Calculated properties

crystal & symmetry & system & functional & remark & result & observed \\
\hline
Ba2CuUO6 & I4/m & - & r2SCAN+U & - & Néel temperature T$_N$ 4.2 K; mean-field transition temperature T$_{MF}$ 7.7 K; asymptotic Curie temperature 0.96 K; width of the magnon spectrum 6.2 meV; largest spin-wave velocity 2.0 km s⁻¹ & - \\
Ca$_2$Cu$_5$Au$_5$ & Pmmm & - & r2SCAN meta-GGA & - & mean Bader atomic volume of calcium 13.7 Å3; mean Bader atomic volume of copper 14.8 Å3; mean Bader atomic volume of gold 21.9 Å3 & - \\
Ba$_2$BeSiO$_2$N$_2$(100) surface & C2 & - & HSE06, as a correction to r2SCAN+rVV10 & - & surface ionization energy I from DFT-HSE06 2.15 eV; surface HSE06 electron affinity -2.00 eV & - \\
Pt3ZrTeSe7 & P3m1 & at 1.5 GPa & rev-vdW-DF2 & - & average DOS within approximately ±0.4 eV of the Fermi level 0.317 states/eV per atom & - \\
Mg$_3$CdTe$_4$ & P$\bar{4}$3m & substitutional F impurity at the Te site (F$_\text{Te}$) & r2SCAN+rVV10 with HSE06 band edges & - & full width at half maximum of the emission band at 300 K for hole capture at charge -1 0.44 eV & - \\
Fe(110) on a SrF$_2$(111) (fluorite structure) substrate & - & - & r2SCAN+rVV10 & this method failed a lab check: a work of adhesion's change between two substrates & W$_{sep}$ 0.58 J/m^2; adhesion work (no more than twice the surface energy of the metal) 0.58 J/m^2; Young's contact angle 143 deg & - \\
Gd3GaO6 & Cmc21 & - & r2SCAN meta-GGA & - & phonon free energy F$_{ph}$(50 K) 58 meV per atom; phonon free energy F$_{ph}$(100 K) 56 meV per atom; phonon free energy F$_{ph}$(200 K) 45 meV per atom; phonon free energy F$_{ph}$(298 K) 26 meV per atom; phonon free energy F$_{ph}$(600 K) -69 meV per atom; phonon free energy F$_{ph}$(1000 K) -252 meV per atom & - \\
C$_4$H$_4$BrN$_2$O$_3$Rb & P2$_1$/c & - & HSE06 hybrid DFT & - & calculated minimum direct energy gap 4.41 eV; calculated E$_{gap}$ with SO coupling 4.33 eV & - \\
EuPt2Si2 & I4/mmm & - & r2SCAN meta-GGA & - & DOS at the Fermi level 0.67 per eV per atom & - \\
BiCuS & Pnma & - & r2SCAN meta-GGA & - & calculated bandgap 0.00 eV & - \\
Cd$_4$ZnTe$_5$ & R3m & - & HSE06 hybrid DFT & - & calculated minimum direct energy gap 1.57 eV; calculated E$_{gap}$ with SO coupling 1.27 eV & Cd0.8Zn0.2Te (alloy, F-43m): optical gap 1.57 eV (300 K, transmission cut-on energy, optical transmission); Cd4ZnTe5 (alloy, F-43m): band gap 1.57 eV (300 K, optical transmission cut-on) \\
Sc6Ru5Pt & Immm & - & r2SCAN meta-GGA & - & Bader partial charge averaged over Sc sites 1.51 e; Bader partial charge averaged over Ru sites -1.46 e; Bader partial charge averaged over Pt sites -1.79 e & - \\
calcite-type ScBO$_3$(10$\bar{1}$4) surface & - & O termination above ScBO & r2SCAN meta-GGA & - & position of filled surface states above the valence band edge 0.51 eV; scalar surface stress ½ Tr f (positive if tensile) 1.1 N/m & - \\
Cs3Hg2Br5Cl2 & I4/mmm & - & r2SCAN+rVV10 & - & Cs 5p PDOS per atom integrated over occupied states 6.0; DOS-weighted average of E − E$_{VBM}$ over occupied Cs 5p states -7.24 eV; Hg 5d PDOS per atom integrated over occupied states 10; DOS-weighted average of E − E$_{VBM}$ over occupied Hg 5d states -6.05 eV; Br 4p PDOS per atom integrated over occupied states 5.6; DOS-weighted average of E − E$_{VBM}$ over occupied Br 4p states -1.74 eV & - \\
AgBiP$_2$S$_6$ & P$\bar{1}$ & - & HSE06 + SOC & - & largest principal value of the undoped σ/τ tensor at 900 K 0.00058 ×10¹⁸ per Ω m s; undoped electrical conductivity over relaxation time along the second principal axis at 900 K 0.00031 ×10¹⁸ per Ω m s; undoped electrical conductivity over relaxation time along the third principal axis at 900 K 0.00027 ×10¹⁸ per Ω m s & - \\
P4/nmm LaOF(001) on Cmcm BaZnOS(010) & - & - & r2SCAN+rVV10 & - & W$_{sep}$ 1.28 J/m^2; shortest film–substrate distance 2.52 angstrom; interface dipole potential step ΔV -0.584 eV & - \\
scheelite-type YVO$_4$ & - & O self-interstitial (O$_\text{i}$) & r2SCAN with HSE06 band edges & - & E$_{ZPL}$ (hole capture, initial charge -2) 2.57 eV; Franck–Condon shift for hole capture at charge -2 1.29 eV; mean phonon energy ħω for hole capture at q = -2 35 meV; lower-bound Huang-Rhys factor for capture of a hole by the defect with charge -2 36.4; ΔE$_b$ (classical, nonradiative hole capture, q = -2) 0.32 eV; luminescence band maximum for radiative capture of a hole by the defect with charge -2 1.28 eV & - \\
C$_{14}$H$_{18}$CuIN$_4$S$_2$ & C2/c & - & r2SCAN+rVV10 & - & mean Bader atomic volume of nitrogen 14.0 Å3; mean Bader atomic volume of hydrogen 6.4 Å3; mean Bader atomic volume of copper 15.3 Å3; mean Bader atomic volume of carbon 8.9 Å3; mean Bader atomic volume of sulfur 24.9 Å3; mean Bader atomic volume of iodine 52.3 Å3 & - \\
w-BN & P63mc & -4.5% uniaxial strain along [11-20] & rSCAN & - & strain-induced change in total energy 40.06 meV per atom; tension-positive uniaxial stress -50.08 GPa & - \\
TaCoGe & P4$_2$22 & - & HLE17 & - & average DOS within approximately ±0.4 eV of the Fermi level 0.705 states/eV per atom & - \\
U$_4$Tc$_7$Si$_6$ & Im$\bar{3}$m & - & r2SCAN meta-GGA & - & net magnetization 0.16 μ_B/atom & - \\
Zr$_4$GaC$_2$P & P$\bar{6}$m2 & - & HSE06 hybrid DFT & - & average DOS within approximately ±0.2 eV of the Fermi level 0.301 states/eV per atom & - \\
In4C3 & R-3m & - & r2SCAN meta-GGA & - & volume 17.0 Å³ per atom & - \\
BaPtNiAl$_5$(100) surface & Imm2 & film thickness 4.1 Å & DFT (PBEsol) & - & surface formation energy 1.29 J/m^2 & - \\
Mn2Rh2O7 & Fd-3m & - & r2SCAN+U & - & net magnetization 0.55 μ_B/atom & - \\
tetragonal Rb$_2$TeBr$_6$ & - & electron transport & r2SCAN + SOC & - & S (300 K, doping 1e+18 cm⁻³) -530 μV/K; S (300 K, doping 1e+19 cm⁻³) -334 μV/K; S (300 K, doping 1e+20 cm⁻³) -153 μV/K; S (300 K, doping 1e+21 cm⁻³) -42 μV/K & - \\
La$_3$MgIn$_{12}$ & P4/mmm & - & r2SCAN meta-GGA & - & mean Bader atomic volume of lanthanum 24.0 Å3; mean Bader atomic volume of magnesium 7.9 Å3; mean Bader atomic volume of indium 28.5 Å3 & - \\
Ag3PS4 & P-43n & - & r2SCAN meta-GGA & - & calculated bandgap 1.21 eV & Ag3PS4 (Pmn21): band gap 2.43 eV (powder, diffuse reflectance) \\
SnTe$_3$ & P4/nmm & initialized in the P21/m phase & HSE06 hybrid DFT & doubtful: it includes the strain energy of another functional's geometry & heat of formation -0.04 eV atom⁻¹ & - \\
FrHS$_3$ & P2$_1$ & - & r2SCAN+rVV10 shifted to the HSE06 gap & - & refractive index at 6° from [001] at a wavelength of 589 nm 1.95; real part of the refractive index for E ∥ b at 589 nm 2.04; principal refractive index at 589 nm (axis close to the bc-plane normal) 2.12 & - \\
Sc6O5N & C2/m & - & r2SCAN meta-GGA & - & CIE 1976 lightness 94; CIE a* -1; CIELAB yellow-blue coordinate b* 8; C* 8 & - \\
TlCrMo$_2$O$_8$ & Pnma & - & r2SCAN+U & - & heat of formation -1.95 eV atom⁻¹ & - \\